r²SCAN predicts that La$_2$PtSi$_3$ [P6/mmm, No. 191] has a formation energy of -1.10 eV atom⁻¹.

optB86b-vdW predicts that RhO(OH) [Pmn2$_1$, No. 31] has a crystal density of 6.80 g cm⁻³.

Experimentally, KCuZnTe2 (tetragonal, I4/mmm) has a density of 5.172 g/cm³ (X-ray density). PBE predicts that KCuZnTe$_2$ [I$\bar{4}$m2, No. 119] has a crystal density of 5.01 g cm⁻³, a signed distance to the hull of all other phases (positive above) of 36 meV per atom and a crystal binding energy relative to isolated atoms of 2.59 eV atom⁻¹.

r²SCAN gives Nb(BF4)F4 [Fmm2] a crystal density of 2.93 g cm⁻³, a signed distance to the hull of all other phases (positive above) of 35 meV per atom and a crystal binding energy relative to isolated atoms of 5.13 eV atom⁻¹.

HSEsol predicts that Ba$_3$Ge$_7$S$_{17}$ [P1, No. 1] has a theoretical minimum direct energy gap of 2.65 eV, a crystal density of 3.77 g cm⁻³ and a signed distance to the hull of all other phases (positive above) of 49 meV per atom.

PBE+D3(BJ) gives Zn$_5$Se$_3$Te$_2$ [Imm2, No. 44] (uniaxial [001] strain of +2%, laterally clamped) a hole effective mass m$_h$* harmonically averaged over directions of 0.386 m₀, an energy relative to the unstrained structure of 2.444 meV per atom and a σ$_{uniaxial}$ (tensile > 0) of 1.493 GPa.

As measured, Lu (P63/mmc) has a resistivity of 58.2 μΩ cm (hexagonal, 290 to 300 K). PBEsol gives Lu [P63/mmc] an intrinsic resistivity at 300 K of 38.5 micro-ohm cm.

In experiments on unstrained ZnO (zinc blende, F-43m), the band gap is 3.27 eV. GW (G0W0 from PBE) gives ZnO [F-43m] (+3% biaxial strain in the (111) plane) a theoretical band-gap energy of 1.59 eV.

Measurements on Sc3BTl (Pm-3m) find a volume of 18.47 Å³/atom (diffraction). PBEsol predicts that Sc$_3$BTl [Pm$\bar{3}$m, No. 221] has a volume of 19.9 Å^3/atom.

Experiment gives NaTe3 (P-3c1) a formation enthalpy of -210.6 kJ/mol, or -0.5457 eV/atom. r²SCAN+rVV10 predicts that NaTe$_3$ [P4/nmm, No. 129] has a formation energy of -0.39 eV atom⁻¹.

PBE gives LaNdAsTe [P21/m] a crystal density of 6.54 g cm⁻³ and a density of states at the Fermi level of 0.45 per eV per atom.

a constant relaxation time in r²SCAN with spin-orbit coupling predicts that CdAs$_2$ [I4$_1$22, No. 98] (temperature: 300, doping: 18) has a thermopower at 300 K for electron doping of 10¹⁸ cm⁻³ within the constant scattering time approximation of -353 μV/K and a thermopower at 300 K for hole doping of 10¹⁸ cm⁻³ within the constant scattering time approximation of 496 μV/K.

r²SCAN with independent particles and HSE06's gap, at 589 nm gives SrCa$_2$Mg$_6$N$_6$ [P$\bar{3}$1m, No. 162] a double refraction at 589 nm (if that is longer than the direct-gap wavelength) of 0.096 and a refractive index at 589 nm (for photon energies below the direct gap) of 2.33.

r²SCAN predicts that Tl$_2$Zr(BO$_3$)$_2$ [R$\bar{3}$m, No. 166] has an electron effective mass m* of 1.10 m₀.

PBEsol gives Ca$_2$ZnP$_2$ [Cmc2$_1$, No. 36] a crystal density of 3.24 g cm⁻³.

r²SCAN gives Gd$_3$Al$_2$C$_2$N$_2$ [R$\bar{3}$m, No. 166] a volume of 14.1 Å^3/atom.

r²SCAN gives ScRh$_3$H$_3$ [R3m, No. 160] a theoretical band-gap energy of 0.00 eV.

When PdPtF6 (LiSbF6 type, R-3) is measured, the saturation moment per atom is 0.212 μB (4.2 K, magnetization vs 1/H). PBE gives PdPtF$_6$ [P$\bar{3}$1c, No. 163] a site magnetic moment (max.) of 1.22 Bohr magnetons, a volume magnetization μ$_{0M}$ of 0.00 T and an E(lowest non-FM order) − E(FM) of -47 meV per magnetic atom.

LAK gives LuRu2Si2 [I4/mmm] (on the lattice of LaRu2Si2) a theoretical band-gap energy of 0.00 eV.

PBEsol+D3(BJ) gives a 2D form of GaSe (2L, parallel orientation, Se eclipsing Se) a binding energy per unit area between the two layers of 0.316 J/m2.

PBEsol gives Li$_3$Ga$_2$ [R$\bar{3}$m, No. 166] (+3.6% shear, axes [0001] and [11$\bar{2}$0]) a total EPC strength λ of 0.346 and an average distance an electron travels between collisions at 300 K of 13.29 nm.

PBE predicts that HoPt$_3$ [Pm$\bar{3}$m, No. 221] has a bulk elastic modulus of 176 GPa.

r²SCAN predicts that TlPb2Br4Cl3 [C2/m] has a crystal density of 5.71 g cm⁻³, a signed distance to the hull of all other phases (positive above) of 20 meV per atom and a crystal binding energy relative to isolated atoms of 2.70 eV atom⁻¹.

r²SCAN+rVV10 gives AcPdBi [F$\bar{4}$3m, No. 216] a formation energy of -1.03 eV atom⁻¹.